Simulation summary

Q: What does LDA give for PtLi2Sr (space group Cmcm)?
A: The volume is 21 Å³/atom.

Task: estimate the r2SCAN result for CuNi4Fe (space group Pmmm).
Answer: volume 11 Å³/atom

Q: What does r2SCAN give for Mg5O3 (space group P4/nmm)?
A: The volume is 12 Å³/atom.

Q: What does LDA give for GaV4S8 (space group F-43m)?
A: The volume is 16 Å³/atom.
In the lab, it shows a volume of 17.34 Å³/atom (diffraction).

Task: estimate the r2SCAN result for T′-PdLa2O4 (space group I4/mmm).
Answer: volume 15 Å³/atom
Experiment gives it a volume of 14.82 Å³/atom (diffraction).

Q: What does r2SCAN+rVV10 give for RuI2Br (space group Amm2)?
A: The volume is 31 Å³/atom.

Q: What does PBEsol give for CrAlH6 (space group R-3)?
A: The volume is 8 Å³/atom.

Task: estimate the r2SCAN result for a disordered solid solution of Ru0.25Mn0.75Si (space group P2_13).
Answer: volume 12 Å³/atom